[HSE] TlRuF6 (R-3m): calculated Eg^dir = 2.73 eV
[r²SCAN] BaCuF5 (C2/m): B0 = 58 GPa
[r²SCAN] ZrCoNiIn (F-43m): real part ε1 of the complex permittivity for 633 nm light = -2.9, imaginary part of the dielectric function at 633 nm = 27
[r2SCAN+D3(BJ)-ATM] ZrPd2Sb (P63/mmc): electronic density of states near the Fermi level (within about 0.4 eV) = 0.512 states/eV per atom
[HSE] Bi2AuO5 (P4/ncc): calculated E_gap with SO coupling = 0.00 eV
[r2SCAN0] Ni3TeO6 (R3): unit-cell parameter a = 5.077 Å, c-axis length = 13.715 Å; vs experiment: a = 5.106, c = 13.762 Å (295 K, X-ray powder diffraction)
[r2SCAN+rVV10 shifted to the HSE06 gap] Hg2CdTe2S (Cmc21): index of refraction along a at a wavelength of 589 nm = 3.15, refractive index for 589 nm light polarised parallel to the b-axis = 3.14, nc(589 nm) = 3.15
[r2SCAN+rVV10] C16H14Cl2N2O2 (P-1): E(VB) − E(VB−1) = 0.15 eV